Simulation summary

RPBE gives hcp Mg an average volume per atom of 23.5 Å³ per atom. Measurements on it find a volume of 23.79 Å³/atom (diffraction).
PBE+D3 predicts that tetragonal rubidium nitride (RbN2) in I4/mmm, No. 139 has an average volume per atom of 23.0 Å³ per atom.
GGA-PBEsol gives body-centered cubic Sr an average volume per atom of 51.0 Å³ per atom. Experiment gives Sr (Fm-3m) a volume of 56.32 Å³/atom (diffraction).
LDA predicts that bcc Mo (at 7.5 gigapascals) has an average volume per atom of 14.8 Å³ per atom. Measurements on Mo (Im-3m) at ambient pressure find a volume of 15.57 Å³/atom (diffraction).